First-principles data

* Sc2GaAl (P4/mmm): r²SCAN spectral reflectance R(λ) at 450 nm 55 %, spectral reflectance R(λ) at 550 nm 59 %, spectral reflectance R(λ) at 633 nm 60 %, spectral reflectance R(λ) at 650 nm 60 %
* Y2BrCl2 (C2/m): r2SCAN+rVV10 4d orbital population per Y atom (occupied states) 1.8, occupied Y 4d band centre relative to the VBM -2.47 eV, 4p orbital population per Br atom (occupied states) 5.4, occupied Br 4p band centre relative to the VBM -4.64 eV, 3p orbital population per Cl atom (occupied states) 5.4, occupied Cl 3p band centre relative to the VBM -5.94 eV
* intermetallic Ti2CrIn (P4/mmm): r²SCAN CIELAB lightness L* 79, CIELAB a* -2, CIE b* 0.00, C* (CIELAB color) 2
* Pb6GeSi5 (P3m1), in the Sn6GeSi5 lattice: LDA DOS near E_F (about ±0.4 eV) 0.245 states/eV per atom
* intermetallic Hf8Zn (I4/mmm): PET-OMat-S (machine-learned potential) bulk modulus B 94 GPa
* AuC2N3 (Cmcm): PBEsol (remark: doubtful) harmonic mean of the directional hole effective masses 0.716 m_0
* Y8Cu2S (yttrium copper sulfide) (C2/m): r²SCAN absolute value of the nuclear quadrupole coupling constant of sulfur 1.64 MHz, highest nuclear quadrupole resonance frequency of sulfur 0.820 MHz
* intermetallic TaPd2 (Immm): r²SCAN a-axis length 2.891 Å, length of lattice vector b 3.821 Å, c-axis lattice parameter 8.443 Å, crystal density 14.02 g/cc, average nearest-neighbour interatomic distance 2.771 Å [lab value: a = 2.896, b = 3.79, c = 8.397 Å (diffraction, on the paper's own axes)]
* Th3P4-type Hf3N4, Hf-site Al, atomic chemical potentials pinned by the products of host decomposition: r2SCAN with HSE06 band edges (remark: further charges may be stable) defect formation energy ΔH_D,q (q = +1, E_F = E_V) 3.19 eV, defect formation energy ΔH_D,q (q = -1, E_F = E_V) 3.21 eV
* intermetallic Nb14RuIr (Cmmm): r²SCAN EFG tensor eigenvalue V_zz for Ru 11.2 ×10²¹ V/m², EFG asymmetry parameter η at the Ru site 0.31, absolute value of the nuclear quadrupole coupling constant of ruthenium 124 MHz, highest nuclear quadrupole resonance frequency of ruthenium 36.6 MHz
* HfPt2S2Se4 (C2/m), sheet, 1 layer: rVV10 harmonic mean of the directional hole effective masses 0.855 m_0
* In5AlP6 (indium aluminum phosphide) (P-4m2): r²SCAN frequency of the lowest Γ-point optical mode (negative values denote imaginary frequencies) 50.69 1/cm, average κ_L at 300 K 31.64 W/m-K, basal-plane (⊥ c) lattice thermal conductivity at T = 300 K 36.08 W/m-K, mean phonon thermal conductivity κ_ph at 300 K, excluding phonon-isotope scattering 31.78 W/m-K
* CaAgCl4 (calcium silver chloride) (I4_1md): r2SCAN+rVV10 shifted to the HSE06 gap ordinary index n_o at 589 nm (E ⊥ c) 2.93, n (E ∥ c, λ = 589 nm) 3.38
* Nb2O5 (niobium oxide) (P1), Li at an interstitial site: HSE06 E(+1/0) - E_VBM 3.04 eV, E_CBM - E(+1/0) 0.01 eV
* intermetallic La2Ni3Ga6 (P-62m): r²SCAN real relative permittivity (n² − k²) at 633 nm -5.4, imaginary part of the dielectric constant at a wavelength of 633 nm 11
* R-3m NiCl2(0001) on Fd-3m ZnGa2O4(111): r2SCAN+rVV10 separation work 0.559 J/m^2, shortest interatomic distance across the interface 2.26 Å, interface dipole -0.190 eV
* Ta2MnSi3 (tantalum manganese silicide) (P6_3/mmc): r²SCAN volume per atom 13.2 Å³ per atom
* Sr3AlSb3 (strontium aluminum antimonide) (Cmce), at 600 kelvin: r2SCAN+rVV10 frequency at 50% cumulative lattice thermal conductivity 31 1/cm, frequency at 90% cumulative lattice thermal conductivity 79 1/cm
* KLiCu2Se2 (potassium lithium copper selenide) (P-3m1): r²SCAN m_e* (∥ ab) 0.12 m_0, c-axis electron effective mass 0.36 m_0
* PdPt2NiGe2 (palladium platinum nickel germanide) (P3m1), +1.5% strain applied along the [1-100] axis: r²SCAN DOS near E_F (about ±0.2 eV) 0.369 states/eV per atom, energy relative to the unstrained structure 1.291 meV/atom, uniaxial stress (+ tensile, − compressive) 1.910 GPa
* Fr3WF7 (francium tungsten fluoride) (P4/mbm): r2SCAN+U magnetic moment per atom 0.18 μB per atom
* BiInSb2Te6 (Cm): rVV10 frequency of the lowest Γ-point optical mode (negative values denote imaginary frequencies) 32.28 1/cm
* Fr2AuAsCl6 (Fm-3m): r2SCAN+rVV10 occupied Cl 3p band centre relative to the VBM -3.51 eV
* Sr3Pd4Ga4 (I-43m): r²SCAN bulk modulus B 76 GPa
* intermetallic FePd2Cu (P4/mmm): r²SCAN frequency of the lowest Γ-point optical mode (negative values denote imaginary frequencies) 103.9 1/cm
* Cu2Cr3SnS8 (R-3m), at 600 K: r²SCAN frequency at 50% cumulative lattice thermal conductivity 41 1/cm, frequency at 90% cumulative lattice thermal conductivity 98 1/cm
* intermetallic ScCoAl2 (Cmcm): r²SCAN average Bader volume of Sc 11.4 Å3, average Bader volume of Co 27.4 Å3, average Bader volume of Al 12.0 Å3
* Y2Rh5InGe2 (P4/mbm): r²SCAN plasma frequency 3.16 eV, square root of the mean-square Fermi velocity 5.19 ×10⁵ m/s, ρλ 26.5 ×10⁻¹⁶ Ω m², minimum plasma energy ħω_p 1.57 eV, plasma frequency along the direction where it is highest 5.00 eV, product of bulk resistivity and mean free path (ρ_0λ) along the optimal axis 10.9 ×10⁻¹⁶ Ω m²
* intermetallic Ru2Co3, thin film exposing the (001) face, ~13 Å thick ({110} of the parent cubic lattice), outermost Ru replaced by Ir: PBEsol DOS near E_F (about ±0.2 eV) 1.503 states/eV per atom, spin polarisation near the Fermi level -21.70 %, largest local spin magnetic moment μ_spin 1.566 μB
* Si2(CN2)N2 (Aea2): r²SCAN B_0 108 GPa
* intermetallic W2Ga (I4/mcm): TM E_form 0.18 eV/atom
* C17H17N3 (P-1): r²SCAN r2SCAN E_g w/o SOC 3.71 eV